| Compound | Space group | Case | Theory | Remark | Result | lab value |
|---|---|---|---|---|---|---|
| diamond cubic Si | Fd-3m, cubic | Si-Sn pair (Si<sub>i</sub>–Sn<sub>Si</sub>) | DFT-HSE06 | - | E(+2/0) - E<sub>VBM</sub> 0.74 eV; E<sub>CBM</sub> - E(+2/0) 0.41 eV; E(0/-1) - E<sub>VBM</sub> 1.12 eV; E<sub>CBM</sub> - E(0/-1) 0.02 eV | - |
| InZnLa | P6<sub>3</sub>mc, hexagonal | - | DFT-r2SCAN | - | G 41.2 GPa; Young modulus 101 GPa; Poisson's ratio (μ) 0.22; density ρ 6.85 g/cc; bulk modulus 58.7 GPa; universal anisotropy factor A<sub>U</sub> 0.36 | - |
| Y6BiAs2Se3 | C2/m | - | r²SCAN+rVV10 | - | unscreened Drude plasma energy 3.68 eV; minimum unscreened plasma energy over polarizations 3.00 eV; lowest plasmon frequency 1.54 eV; width Δ(ħω) of the transparency band above the plasmon 0.00 eV; opaque-surface solar absorptance α<sub>sol</sub> 57 %; visible light transmittance of a 10 nm film 64 % | - |
| Y2Pt2Al | C2/c | - | DFT-r2SCAN | - | volume-normalized absorption cross section of a small nanosphere in water (400–700 nm) 24 μm²/μm³; volume-normalized absorption cross section of a small nanosphere in water (700–1350 nm) 5.1 μm²/μm³ | - |
| Y<sub>2</sub>Cl<sub>3</sub> | C2/m, monoclinic | - | r²SCAN+rVV10 | - | elastic stiffness constant C<sub>46</sub> 6.7 GPa | - |
| Au2Zn4Sn | P42/mnm | - | DFT-r2SCAN | - | density of states at the Fermi energy 0.32 per eV per atom | - |
| Pd<sub>5</sub>B | P2<sub>1</sub>/c, monoclinic | - | DFT-r2SCAN | - | elastic stiffness constant C<sub>44</sub> 42.4 GPa; elastic stiffness constant C<sub>55</sub> 45.8 GPa; elastic stiffness constant C<sub>66</sub> 46.5 GPa; elastic stiffness constant C<sub>15</sub> 4.8 GPa; elastic stiffness constant C<sub>25</sub> -5.3 GPa; elastic stiffness constant C<sub>35</sub> -6.8 GPa | - |
| CN<sub>6</sub>O | Pnma, orthorhombic | under 2 GPa | r²SCAN+D3(BJ) | - | lowest zone-center optical phonon frequency (negative if imaginary) 36.59 cm^-1 | - |
| PtGaGe | F-43m | - | DFT-r2SCAN | - | germanium 4s occupation number per atom 1.4; mean energy of the filled germanium 4s states measured from the Fermi level -8.65 eV; germanium 4p occupation number per atom 2.6; mean energy of the filled germanium 4p states measured from the Fermi level -4.05 eV | - |
| Sc<sub>5</sub>Se<sub>4</sub> | I4/m, tetragonal | - | DFT-r2SCAN | - | incompressibility 63 GPa | - |
| HfLa<sub>2</sub>MgO<sub>6</sub> | R-3, rhombohedral | - | HISS | - | computed direct band gap 7.143 eV | - |
| film of Y<sub>3</sub>Ge<sub>4</sub> (001) on ZrB<sub>12</sub> (100) | - | - | r²SCAN+rVV10 | - | interfacial work of separation 2.60 J/m²; closest atomic contact across the interface 2.05 Å; contact potential V<sub>c</sub> -0.83 eV | - |
| CaMg2Sb2 | P-3m1 | - | DFT-r2SCAN | - | κ<sub>L</sub> along a at room temperature (BTE, r2SCAN) 5.54 W/m·K; b-axis κ<sub>l</sub> at room temperature obtained by solving the BTE with the r²SCAN functional 5.54 W/m·K; phonon thermal conductivity along the c axis at room temperature from r2SCAN Boltzmann transport calculations 4.80 W/m·K; κ-weighted median phonon MFP (r2SCAN, BTE, 300 K) 43.5 nm; Tr(κ<sub>L</sub>)/3 of the isotopically pure material at room temperature (BTE, r2SCAN functional) 5.36 W/m·K; Γ<sub>4ph</sub>/Γ<sub>total</sub> of heat-carrying phonons (r2SCAN, 300 K) 7 % | thermal conductivity = 4.55 W/(m K) (polycrystal, 295 K, laser flash) |
| CuPt<sub>3</sub>Ca<sub>2</sub>Ge<sub>4</sub> | P-4m2, tetragonal | - | DFT-r2SCAN | - | platinum 5d occupation number per atom 9.0; mean energy of the filled platinum 5d states measured from the Fermi level -4.02 eV; copper 3d occupation number per atom 9.7; mean energy of the filled copper 3d states measured from the Fermi level -3.28 eV; germanium 4s occupation number per atom 1.5; mean energy of the filled germanium 4s states measured from the Fermi level -9.12 eV | - |
| Fe<sub>3</sub>Li<sub>5</sub>O<sub>8</sub> | C2, monoclinic | - | r²SCAN+U | - | density ρ 3.98 g/cc; energy relative to the most stable decomposition products 16 meV atom⁻¹ | - |
| Ir<sub>2</sub>NiTi | P4/mmm, tetragonal | - | DFT-r2SCAN | - | average Ti Bader charge 1.60 e; average Ni Bader charge 0.01 e; average Ir Bader charge -0.80 e | - |
| Sm3MnAlS7 | P63 | (11-20) surface, ending in half a plane of S over S (out of SmS2), Sm, SmS (out of SmS2), half a plane of S and Sm, from the bulk band edges | DFT-HSE06 | 4f levels left out | surface ionization potential (IP) 6.54 eV | - |
| Sr2GeSe2S2 | Ama2 | - | r²SCAN+rVV10 | - | elastic stiffness constant C<sub>11</sub> 68.2 GPa; elastic stiffness constant C<sub>12</sub> 20.9 GPa; elastic stiffness constant C<sub>13</sub> 32.9 GPa; elastic stiffness constant C<sub>22</sub> 57.6 GPa; elastic stiffness constant C<sub>23</sub> 23.9 GPa; elastic stiffness constant C<sub>33</sub> 82.5 GPa | - |
| Bi<sub>2</sub>O<sub>3</sub> | P2<sub>1</sub>2<sub>1</sub>2<sub>1</sub>, orthorhombic | - | DFT-r2SCAN | - | density ρ 9.80 g/cc; energy relative to the most stable decomposition products 87 meV atom⁻¹; cohesive energy of the solid 3.81 eV atom⁻¹ | Bi2O3 (P21/c): cohesive energy = 1735.6 kJ/mol (298 K, standard enthalpy of atomisation); Bi2O3 (α (bismite), P21/c): density = 9.37 g/cm³ (calculated from unit cell, X-ray density) |
| CoSnGe | F-43m | - | DFT-r2SCAN | - | intensity reflection coefficient at 450 nm 43 %; intensity reflection coefficient at 550 nm 61 %; intensity reflection coefficient at 633 nm 50 %; intensity reflection coefficient at 650 nm 49 % | - |
| SrCoAsO<sub>5</sub>H | P2<sub>1</sub>2<sub>1</sub>2<sub>1</sub>, orthorhombic | - | r²SCAN+U | - | pressure coefficient of the band gap dE_g/dP -1.8 meV/GPa; computed dE_g/d ln V 0.16 eV; computed a<sub>V</sub> (lowest direct gap) 0.14 eV; slope of ln(magnetic moment) vs. ln(volume) 0.04; bulk modulus 87.7 GPa | - |
| Ti<sub>2</sub>CCl<sub>2</sub> | P-3m1, trigonal | - | HSE06+D3(BJ) | - | lowest zone-center optical phonon frequency (negative if imaginary) 154.4 cm^-1 | - |
| NaCdSb | Pnma | holes | r²SCAN + spin-orbit coupling | The undoped crystal's own electrons and holes change the coefficient by 10 μV/K or more up to 10¹⁸ per cm³ at 300 K, up to 10¹⁹ at 600 K and up to 10²⁰ at 900 K, and the second set's often at heavier doping and lower temperature too. Those values, of which some even have their sign reversed, hang on the gap, and on giving electrons and holes the same relaxation time. r2SCAN usually makes a gap too narrow. HSE06 gives these bands a gap of 0.43 eV | S at carrier concentration 1e+18 cm⁻³ and T = 900 K -141 uV/K; S at carrier concentration 1e+19 cm⁻³ and T = 900 K -30 uV/K; S at carrier concentration 1e+20 cm⁻³ and T = 900 K 198 uV/K; S at carrier concentration 1e+21 cm⁻³ and T = 900 K 76 uV/K | - |
| ordered Hf<sub>1.5</sub>Zr<sub>0.5</sub>Pd | P4mm, tetragonal | - | DFT-r2SCAN | - | formation energy from the elements -0.51 eV atom⁻¹ | - |
| ZnInGaO4 | R3m | P on In's site | r²SCAN with HSE06 band edges | further charges may be stable | E(+2/+1) - E<sub>VBM</sub> 2.90 eV; E<sub>CBM</sub> - E(+2/+1) 0.11 eV; E<sub>CBM</sub> - E(+1/0) 0.03 eV | - |
| ZnAuLa<sub>2</sub>Si<sub>2</sub> | P-6m2, hexagonal | - | DFT-r2SCAN | - | V/N 23.2 Å³/atom | - |
| AlGa<sub>2</sub>HgBa | I-4m2, tetragonal | - | DFT-r2SCAN | without LO-TO splitting | highest optical phonon frequency at Γ 228 cm^-1 | - |
| Sc<sub>3</sub>C<sub>2</sub> | P-3m1, trigonal | under 15 GPa | rev-vdW-DF2 | without LO-TO splitting | highest optical phonon frequency at Γ 586 cm^-1 | - |
| InBr<sub>2</sub> | Pnna, orthorhombic | - | r²SCAN+rVV10 | - | elastic stiffness constant C<sub>44</sub> 4.3 GPa; elastic stiffness constant C<sub>55</sub> 3.4 GPa; elastic stiffness constant C<sub>66</sub> 8.7 GPa | - |
| Zn<sub>2</sub>Ba<sub>3</sub>Si<sub>4</sub> | C2/m, monoclinic | - | DFT-r2SCAN | - | density of states at the Fermi energy 0.24 per eV per atom | - |
| wurtzite GaN | - | F-Cd pair (F<sub>N</sub>–Cd<sub>Ga</sub>) | DFT-r2SCAN | - | lowest energy found relative to the nearest-neighbour configuration for defects 3.23 Å apart in charge state +1 0.69 eV; lowest energy found relative to the nearest-neighbour configuration for defects 3.73 Å apart in charge state +1 0.86 eV; lowest energy found relative to the nearest-neighbour configuration for defects 3.74 Å apart in charge state +1 0.89 eV; lowest energy found relative to the nearest-neighbour configuration for defects 4.54 Å apart in charge state +1 0.85 eV | - |
| InAlP2 | I-42d | - | DFT-HSE06 | - | computed E<sub>gap</sub> 2.35 eV | In0.5Al0.5P (zincblende random alloy, F-43m): smallest direct gap = 2.6 eV (film, low-temperature optical absorption) |